crystal	symmetry	case	theory	result	measured
CsYbS₂	P6₃/mmc, no. 194	-	r2SCAN+rVV10	energy above the ground-state hull 0.0 meV/atom; atomization energy per atom 4.23 eV per atom; density of states at the Fermi level 0.42 per eV per atom; bare Sommerfeld coefficient 3.96 mJ/(mol K²); density 5.51 g/cm³; ΔE_f with SOC -1.961 eV per atom	-
Ba₃YFe₂O₉	P3m1, no. 156	-	r2SCAN+U	vibrational entropy at 50 K 33 J/(mol K); vibrational entropy at 100 K 106 J/(mol K); vibrational entropy at 200 K 246 J/(mol K); vibrational entropy at 298 K 360 J/(mol K); vibrational entropy at 600 K 594 J/(mol K); vibrational entropy at 1000 K 778 J/(mol K)	-
ZrIrZn	Cmcm, no. 63	-	DFT-r2SCAN	energy above the ground-state hull 0.0 meV/atom; atomization energy per atom 5.57 eV per atom; density of states at the Fermi level 0.37 per eV per atom; bare Sommerfeld coefficient 2.58 mJ/(mol K²); density 11.33 g/cm³; ΔE_f with SOC -0.804 eV per atom	-
Zr2TiTe6	R-3	-	PBEsol+DMFT	electronic specific heat coefficient 7.704 mJ/(mol K²)	-
Ba₄AuI₂Cl	P2/m, no. 10	-	r2SCAN+rVV10	energy above the ground-state hull 50 meV/atom; atomization energy per atom 3.65 eV per atom; density of states at the Fermi level 0.73 per eV per atom; bare Sommerfeld coefficient 13.76 mJ/(mol K²); density 5.51 g/cm³; ΔE_f with SOC -1.535 eV per atom	-
BaNiZn₃	Cmcm, no. 63	-	DFT-r2SCAN	energy above the ground-state hull 70 meV/atom; atomization energy per atom 2.39 eV per atom; density of states at the Fermi level 0.39 per eV per atom; bare Sommerfeld coefficient 4.60 mJ/(mol K²); density 6.66 g/cm³	-
B33 HfNi	Cmcm, no. 63	-	DFT-r2SCAN	vibrational entropy at 50 K 8.0 J/(mol K); vibrational entropy at 100 K 26.0 J/(mol K); vibrational entropy at 200 K 54.2 J/(mol K); vibrational entropy at 298 K 72.8 J/(mol K); vibrational entropy at 600 K 106.8 J/(mol K); vibrational entropy at 1000 K 132.2 J/(mol K)	-
MoAg₂	Cmcm, no. 63	-	PBEsol+DMFT	electronic specific heat coefficient 9.846 mJ/(mol K²)	-
ZrNb₂Si₂	P4/mbm, no. 127	-	DFT-r2SCAN	energy above the ground-state hull 65 meV/atom; atomization energy per atom 6.36 eV per atom; density of states at the Fermi level 0.26 per eV per atom; bare Sommerfeld coefficient 3.00 mJ/(mol K²); density 6.64 g/cm³	-
VW5Mo6	Immm	-	DFT-r2SCAN	energy above the ground-state hull 0.0 meV/atom; atomization energy per atom 6.57 eV per atom; density of states at the Fermi level 0.44 per eV per atom; bare Sommerfeld coefficient 12.5 mJ/(mol K²); density 13.76 g/cm³; ΔE_f with SOC -0.041 eV per atom	-
Mo2Co	I4/mcm	-	PBEsol+DMFT	electronic specific heat coefficient 9.738 mJ/(mol K²)	-
VIr₂(001) surface	I4₁/amd, no. 141	5.8 Å film	PBEsol+DMFT	electronic specific heat coefficient 13.698 mJ/(mol K²)	-
RbPu₃Br₈	Pm3̄m, no. 221	-	r2SCAN+rVV10	energy above the ground-state hull 13 meV/atom; atomization energy per atom 3.89 eV per atom; density of states at the Fermi level 0.99 per eV per atom; bare Sommerfeld coefficient 27.8 mJ/(mol K²); density 6.19 g/cm³; ΔE_f with SOC -1.836 eV per atom	-
Y₂Ir₃Al	R3̄m, no. 166	-	DFT-r2SCAN	energy above the ground-state hull 0.0 meV/atom; atomization energy per atom 6.52 eV per atom; density of states at the Fermi level 0.47 per eV per atom; bare Sommerfeld coefficient 6.66 mJ/(mol K²); density 12.14 g/cm³; ΔE_f with SOC -0.974 eV per atom	-
magnesium orthovanadate (Mg3V2O8)	Cmce, no. 64	-	DFT-r2SCAN	vibrational entropy at 50 K 5 J/(mol K); vibrational entropy at 100 K 34 J/(mol K); vibrational entropy at 200 K 120 J/(mol K); vibrational entropy at 298 K 202 J/(mol K); vibrational entropy at 600 K 387 J/(mol K); vibrational entropy at 1000 K 542 J/(mol K)	-
LuNi₄P₂	P4₂/mnm, no. 136	-	DFT-r2SCAN	energy above the ground-state hull 0.0 meV/atom; atomization energy per atom 5.11 eV per atom; density of states at the Fermi level 0.66 per eV per atom; bare Sommerfeld coefficient 10.85 mJ/(mol K²); density 9.04 g/cm³	Sommerfeld coefficient = 15.61 mJ/(mol K²) (below 10 K, from the heat capacity, on a polycrystal)
NbCo5PtAl	Amm2	-	PBEsol+DMFT	electronic specific heat coefficient 48.456 mJ/(mol K²)	-
LaFeSi₂(001) surface	Cmcm, no. 63	6.0 Å film	PBEsol+DMFT	electronic specific heat coefficient 41.76 mJ/(mol K²)	-
Y2RhIr3Ge4	P-4m2	-	DFT-r2SCAN	energy above the ground-state hull 11 meV/atom; atomization energy per atom 5.92 eV per atom; density of states at the Fermi level 0.47 per eV per atom; bare Sommerfeld coefficient 11.0 mJ/(mol K²); density 10.77 g/cm³; ΔE_f with SOC -0.856 eV per atom	-
NiRhAs	Pnma, no. 62	-	DFT-r2SCAN	energy above the ground-state hull 32 meV/atom; atomization energy per atom 4.72 eV per atom; density of states at the Fermi level 0.26 per eV per atom; bare Sommerfeld coefficient 1.86 mJ/(mol K²); density 10.03 g/cm³	NiRhAs (zaccariniite, P4/nmm): density = 10.09 g/cm³
CrFe4Rh	F-43m	+2.25% biaxial strain in the (001) plane	PBEsol+DMFT	electronic specific heat coefficient 153.12 mJ/(mol K²)	-
Sr₂GaGeSe₅	Cmc2₁, no. 36	-	r2SCAN+rVV10	energy above the ground-state hull 79 meV/atom; atomization energy per atom 4.01 eV per atom; density of states at the Fermi level 0.34 per eV per atom; bare Sommerfeld coefficient 7.29 mJ/(mol K²); density 5.15 g/cm³	-
Ag₃GeF₇	Cm, no. 8	-	DFT-r2SCAN	vibrational entropy at 50 K 66 J/(mol K); vibrational entropy at 100 K 145 J/(mol K); vibrational entropy at 200 K 266 J/(mol K); vibrational entropy at 298 K 355 J/(mol K); vibrational entropy at 600 K 531 J/(mol K); vibrational entropy at 1000 K 668 J/(mol K)	-
LaSnO	P4/nmm, no. 129	-	r2SCAN, harmonic, at constant volume	C_V(298 K) from r2SCAN harmonic phonons 67.8 J/(mol K)	-
Ca₃AgAu₂	Cmmm, no. 65	-	DFT-r2SCAN	energy above the ground-state hull 34 meV/atom; atomization energy per atom 3.30 eV per atom; density of states at the Fermi level 0.72 per eV per atom; bare Sommerfeld coefficient 10.26 mJ/(mol K²); density 7.19 g/cm³; ΔE_f with SOC -0.648 eV per atom	-
brookite TiO2	Pbca	-	DFT-r2SCAN	vibrational entropy at 50 K 1.5 J/(mol K); vibrational entropy at 100 K 8.4 J/(mol K); vibrational entropy at 200 K 29.1 J/(mol K); vibrational entropy at 298 K 48.6 J/(mol K); vibrational entropy at 600 K 92.7 J/(mol K); vibrational entropy at 1000 K 128.7 J/(mol K)	standard entropy = 52.59 J/(mol K) (brookite, 298 K, quoted experimental value)
La₃Co₄Ga₂	C2/m, no. 12	-	DFT-r2SCAN	energy above the ground-state hull 99 meV/atom; atomization energy per atom 4.27 eV per atom; density of states at the Fermi level 0.62 per eV per atom; bare Sommerfeld coefficient 13.05 mJ/(mol K²); density 7.27 g/cm³	-
MnCu₄Al	Cmmm, no. 65	-	DFT-r2SCAN	energy above the ground-state hull 14 meV/atom; atomization energy per atom 3.89 eV per atom; density of states at the Fermi level 0.26 per eV per atom; bare Sommerfeld coefficient 3.72 mJ/(mol K²); density 7.52 g/cm³	-
VRuPtAu	Pmmm, no. 47	-	PBEsol+DMFT	electronic specific heat coefficient 20.656 mJ/(mol K²)	-
C15 ZrV₂	Fd3̄m, no. 227	-	DFT-r2SCAN	energy above the ground-state hull 63 meV/atom; atomization energy per atom 4.95 eV per atom; density of states at the Fermi level 1.42 per eV per atom; bare Sommerfeld coefficient 10.02 mJ/(mol K²); density 6.28 g/cm³	Sommerfeld coefficient = 69 mJ/(mol K²) (cubic C15 Laves, retained cubic phase, separated from mixed-phase samples, heat pulse calorimetry), density = 6.4 g/cm³
NiAlAsSe	R3m, no. 160	on the lattice of ZnAlAsSe	PBEsol+DMFT	electronic specific heat coefficient 16.392 mJ/(mol K²)	-
Ti₂RhAl₃	P6₃/mmc, no. 194	-	DFT-r2SCAN	energy above the ground-state hull 39 meV/atom; atomization energy per atom 4.95 eV per atom; density of states at the Fermi level 0.44 per eV per atom; bare Sommerfeld coefficient 6.24 mJ/(mol K²); density 4.99 g/cm³	-